CsCrSe2 [R-3m, #166], double counting: following, kelvin: 600 by PBEsol+DMFT at 600 K, paramagnetic -> Eg (DMFT, paramagnetic) 1.4 eV, largest screened local moment along one axis from paramagnetic DMFT 3.3 μB, max. local √⟨m_z²⟩ (DMFT) 3.46 μB
Na2MnTcO4 [P2/m, #10], double counting: following, kelvin: 600 by PBEsol+DMFT at 600 K, paramagnetic -> Eg (DMFT, paramagnetic) 1.6 eV, largest screened local moment along one axis from paramagnetic DMFT 4.8 μB, max. local √⟨m_z²⟩ (DMFT) 4.83 μB
Li2CrO3 [C2/c, #15], double counting: following, kelvin: 600 by PBEsol+DMFT at 600 K, paramagnetic -> Eg (DMFT, paramagnetic) 1.1 eV, largest screened local moment along one axis from paramagnetic DMFT 1.9 μB, max. local √⟨m_z²⟩ (DMFT) 2.31 μB
MnTcO3 [R3c, #161], double counting: following, kelvin: 600 by PBEsol+DMFT at 600 K, paramagnetic -> Eg (DMFT, paramagnetic) 1.6 eV, largest screened local moment along one axis from paramagnetic DMFT 4.8 μB, max. local √⟨m_z²⟩ (DMFT) 4.84 μB
FeRuO3F2 [Cc, #9], double counting: following, kelvin: 600 by PBEsol+DMFT at 600 K, paramagnetic -> Eg (DMFT, paramagnetic) 0.0 eV, largest screened local moment along one axis from paramagnetic DMFT 4.6 μB, max. local √⟨m_z²⟩ (DMFT) 4.68 μB
MgMnVTe3 [P-6c2, #188], double counting: following, kelvin: 600 by PBEsol+DMFT at 600 K, paramagnetic -> Eg (DMFT, paramagnetic) 0.6 eV, largest screened local moment along one axis from paramagnetic DMFT 4.8 μB, max. local √⟨m_z²⟩ (DMFT) 4.78 μB
thortveitite-type manganese(II) diarsenate, double counting: following, kelvin: 600 by PBEsol+DMFT at 600 K, paramagnetic -> Eg (DMFT, paramagnetic) 3.3 eV, largest screened local moment along one axis from paramagnetic DMFT 4.9 μB, max. local √⟨m_z²⟩ (DMFT) 4.88 μB
SrMnO3 [Pm-3m], double counting: following, kelvin: 600 by PBEsol+DMFT at 600 K, paramagnetic -> Eg (DMFT, paramagnetic) 1.4 eV, largest screened local moment along one axis from paramagnetic DMFT 2.9 μB, max. local √⟨m_z²⟩ (DMFT) 3.13 μB; vs measured: SrMnO3 (4H hexagonal perovskite, P63/mmc): band gap 2.5 eV (film, UV-Vis transmission)
MnAlF5 [Cmcm, #63], double counting: following, kelvin: 600 by PBEsol+DMFT at 600 K, paramagnetic -> Eg (DMFT, paramagnetic) 7.0 eV, largest screened local moment along one axis from paramagnetic DMFT 4.9 μB, max. local √⟨m_z²⟩ (DMFT) 4.93 μB
manganese fluosilicate (MnSiF6) [R-3, #148], double counting: following, kelvin: 600 by PBEsol+DMFT at 600 K, paramagnetic -> Eg (DMFT, paramagnetic) 7.5 eV, largest screened local moment along one axis from paramagnetic DMFT 4.9 μB, max. local √⟨m_z²⟩ (DMFT) 4.94 μB